Ga7 Li2 in No. 12 by r2SCAN+rVV10 → calculated lowest direct bandgap 0.67 eV, calculated band gap with SOC 0.09 eV
In1 La1 Se2 in No. 166 by r2SCAN+rVV10 → mean atomic volume 31.2 A^3/atom
Al1 Ge2 In1 in No. 123 by DFT-r2SCAN → lowest optical phonon frequency at Γ (imaginary shown as negative) 23.66 cm-1
Cu2 Si1 Sr1 in No. 166 by DFT-r2SCAN → DOS at the Fermi level 0.30 per eV per atom
Mn2 O5 Ta1 in No. 63 by r2SCAN+U → (ρλ)_max (worst transport axis) 84.8 ×10⁻¹⁶ Ω m², current spin polarisation P 100 %
theta-Al2O3, temperature: 300 by DFT-r2SCAN → largest principal value of the r2SCAN BTE lattice thermal conductivity tensor at room temperature 49.69 W/m·K, direction-averaged phonon thermal conductivity of the isotopically pure crystal at room temperature from the Boltzmann transport equation with r2SCAN 37.94 W/m·K, proportion of heat-carrying phonon scattering due to four-phonon interactions in an r2SCAN BTE calculation at room temperature 3.3 %, mean free path above which phonons carry half of the heat at room temperature (Boltzmann transport, r²SCAN) 51.5 nm, phononic thermal conductivity κph parallel to the crystallographic a axis at room temperature from the BTE at the r2SCAN level 28.24 W/m·K, component of the lattice thermal conductivity tensor along b at room temperature (DFT-r2SCAN, BTE) 49.69 W/m·K; vs lab value: Al2O3 (R-3c): thermal conductivity 37.7 W/(m K) (in the basal plane, 295 K, lock-in micro-thermography)
amorphous Zr18.18Al18.18O63.64, W substitutional on Zr (W_Zr) by DFT-HSE06 (remark: this method missed its lab check; a learned potential made the glass) → σ of the vertical level E − EV over sites, q = +2 → +1 0.07 eV, σ of the vertical level E − EV over sites, q = +1 → +2 0.23 eV, σ of the vertical level E − EV over sites, q = +1 → 0 0.25 eV, σ of the vertical level E − EV over sites, q = 0 → +1 0.35 eV, σ of the vertical level E − EV over sites, q = -1 → 0 0.47 eV
Ni15CuAl4 in P4/mmm by DFT-r2SCAN → copper site moment 0.07 μ_B
Ca3ZnN in Pm-3m, S substituting for N, 1 in 8 by DFT-HSE06 → DOS within ~0.4 eV of EF 0.467 states/eV per atom
Sc2 Se3 in No. 71, at T = 600 K by DFT-r2SCAN → median mean free path of heat carriers 16 nm, median vg (heat carriers) 2.5 km s⁻¹, median τ of heat-carrying phonons 6.2 ps
Pr2Pd2Cd in P4/mbm by DFT-r2SCAN → formation energy -0.76 eV per atom
Br5 In1 Pb2 in No. 14 by r2SCAN+rVV10 → stiffness coefficient c46 -0.3 GPa